Calculated properties

According to r²SCAN+rVV10, Na2Zn2(C2O4)3·2H2O (space group P21/c) has a shear modulus G of 14.7 GPa, a Young's modulus of 38.6 GPa, a lateral contraction ratio ν of 0.32, a crystal density of 2.61 g/cm^3, a K of 28.0 GPa and a universal anisotropy of 1.8.
At the r²SCAN shifted to the HSE06 gap level, Ag1 Cu1 F2 S2 Sr2 (space group P-4m2, tetragonal) shows a refractive index in the long-wavelength limit of 2.19, an electronic part of the relative permittivity (εel) of 4.78, a refractive index n (λ = 589 nm) of 2.30, a long-wavelength Δn of 0.054, a birefringence Δn at 589 nm of 0.090 and an optical absorption edge at 1 μm⁻¹ (direct transitions only) of 2.52 eV.
At the DFT-r2SCAN level, CrFeCo14 intermetallic (space group P4/mmm, tetragonal) shows a worst-axis resistivity scaling figure of merit ρ0 × λ of 13.5 ×10⁻¹⁶ Ω m² and a spin polarisation of the current of 38 %.
According to DFT-r2SCAN, yttrium cobalt iridium germanide (Y2CoIr3Ge4) (space group P-4m2, tetragonal) has an average volume per atom of 17 Å3/atom.
At the DFT-r2SCAN level, the (001) surface plane of C1 P1 V3 (space group Cmcm, orthorhombic) (top layer VP, then V) shows a work function of 3.8 eV.
According to r²SCAN+rVV10, the Ti2N(110)–W(110) interface has a work of separation (WoS) of 3.69 J m⁻², a metal–substrate work of adhesion Wa (not exceeding 2σ_metal) of 3.69 J m⁻², a Young–Dupré contact angle of 93.3 degrees and an interface spacing of 2.00 Å.
At the MACE-MPA-0 (machine-learned potential) level, Pd3Ni4 (space group Immm) shows an average volume per atom of 13 Å3/atom.
At the DFT-PBEsol level, CaLiSn intermetallic (space group I4/mmm, tetragonal) shows an average volume per atom of 25 Å3/atom.
At the DFT-HSE06 level, HfTaO3N (space group P21) shows a computed energy band gap of 4.2 eV. Experimentally, Ta0.5Hf0.5N0.5O1.5 (alloy, P21/c) has a band gap of 2.27 eV (diffuse reflectance).
At the r²SCAN+rVV10 with HSE06 band edges level, a Cl-on-O substitution (Cl(O)) in C17H17O5P (space group P2_1, monoclinic) (Wyckoff position 2a at (0.13, 0.66, 0.6), chemical potentials set by the host's decomposition phases) (remark: further charges may be stable) shows a defect formation energy ΔHD,q (q = +1, EF = EV) of -1.15 eV.
At the DFT-r2SCAN level, SrLa2SnC (space group P4/mmm) shows a DOS at EF with SOC of 0.18 per eV per atom.
At the DFT-r2SCAN level, Zn2Al intermetallic (space group I4/mmm, tetragonal) shows a spectral width of the indefinite-permittivity range of 0.00 eV and a mean imaginary dielectric constant ε₂ due to interband transitions at wavelengths of 800 to 2500 nm of 18.
According to DFT-r2SCAN, V5Cr4Ni intermetallic (space group P4/mmm, tetragonal) has an optical reflectivity R at 450 nm of 58 %, an optical reflectivity R at 550 nm of 55 %, an optical reflectivity R at 633 nm of 51 % and an optical reflectivity R at 650 nm of 50 %.
At the r²SCAN+rVV10 level, tantalum nickel telluride (TaNiTe2) (space group Pmna, orthorhombic) shows a crystal density of 9.07 g/cm^3.
According to HISS, H1 In1 S1 (space group P-6m2, hexagonal) has an average volume per atom of 14 Å3/atom.
According to DFT-r2SCAN, a-Ni-Co-B (38 at.% Co and 16 at.% B, balance Ni) (remark: a learned potential made the glass) has a volumetric mass density of 8.50 g/cm^3.
According to MACE-MPA-0 (machine-learned potential), LaNiNb2O7I (space group P4/mmm) has a B0 of 140 GPa.
At the DFT-PBEsol level, the neutral Sb vacancy (V(Sb)) in silver tin antimonide (AgSnSb) (space group F-43m, cubic) (24-atom cell, chemical potentials of the pure elements) shows a defect formation energy of 0.8 eV.
At the DFT-r2SCAN level, F12 Hf3 O1 Rb2 (space group R-3m, rhombohedral) shows a mh* (ab plane) of 28 m_e.
At the DFT-r2SCAN level, the (10-11) surface of FeCo5Ge3 (space group P63/mcm) shows a specific surface energy of 1.7 J m⁻².
At the DFT-HSE06 level, titanium vanadium oxide (Ti6VO12) (space group P1, triclinic) shows a modulus of elasticity (HSE06) of 227 GPa, a G_HSE06 of 86 GPa and a bulk modulus of 212 GPa.
At the DFT-PBEsol level, Ti4MnAu3 intermetallic (space group P4/mmm, tetragonal) shows a formation energy of -0.4 eV per atom.
At the DFT-HSE06 level, magnesium chromium fluoride (MgCrF5) (space group C2/c, monoclinic) shows an electronic part of the relative permittivity (εel) of 2.18, a refraction index of 1.48, a double refraction of 0.017, a below-gap reflectance of 0.037 and an electronic part of the polarisability (αel) of 5.64 Å³ per formula unit.
According to r²SCAN + spin-orbit coupling, mobile holes (h⁺) in orthorhombic Sb2Se3 (space group Pnma, orthorhombic) (remark: The undoped crystal's own electrons and holes change the coefficient by 10 μV/K or more up to 10¹⁸ per cm³ at 900 K, and the second set's often at heavier doping and lower temperature too. Those values hang on the gap, and on giving electrons and holes the same relaxation time. r2SCAN usually makes a gap too narrow. HSE06 gives these bands a gap of 1.31 eV) has a Seebeck coefficient α for a doping density of 1e+18/cm³ at 300 K of 586 uV/K, a Seebeck coefficient α for a doping density of 1e+19/cm³ at 300 K of 388 uV/K, a Seebeck coefficient α for a doping density of 1e+20/cm³ at 300 K of 190 uV/K and a Seebeck coefficient α for a doping density of 1e+21/cm³ at 300 K of 38 uV/K.
According to DFT-r2SCAN, electron self-trapping in silver molybdenum oxide (Ag2Mo2O7) (space group P-1, triclinic) has a self-trapping energy of 0.28 eV, a level depth from the CBM (E_CBM − E) of 0.80 eV and a lattice deformation energy of 0.52 eV.
At the r²SCAN with HSE06 band edges level, the Se vacancy (V(Se)) in Ag2 Ge1 Hg1 S3 Se1 (space group Cm, monoclinic) (growth conditions most conducive to defect formation) (remark: further charges may be stable) shows a formation energy with the Fermi level at midgap of 1.19 eV.
According to DSH, Fr3CsBr4I4 (space group Amm2) has a computed lowest direct bandgap of 3.500 eV.
According to RPBE, MnGeP2 chalcopyrite has a computed minimum direct band gap of 0.88 eV.
According to r²SCAN+rVV10, Fm-3m ScB12(110) on P21/c Mg3P2O8(011) (remark: this method failed a lab check: work of separation) has a work of interfacial separation of 0.86 J m⁻².
According to DFT-PBEsol, Ag2 Cd1 S1 Se3 Si1 (space group Cm, monoclinic) (+2% biaxial strain parallel to (001)) (remark: without LO-TO splitting) has a maximum zone-center phonon frequency (no LO-TO splitting) of 455 cm⁻¹.
At the DFT-HSE06 level, KIn2WF8 (space group C2/m) shows a computed energy band gap of 1.0 eV.
At the r²SCAN+U level, lithium copper titanium oxide (Li5Cu3Ti4O12) (space group C2/m, monoclinic) (remark: without LO-TO splitting) shows a maximum zone-center phonon frequency (no LO-TO splitting) of 758 cm⁻¹.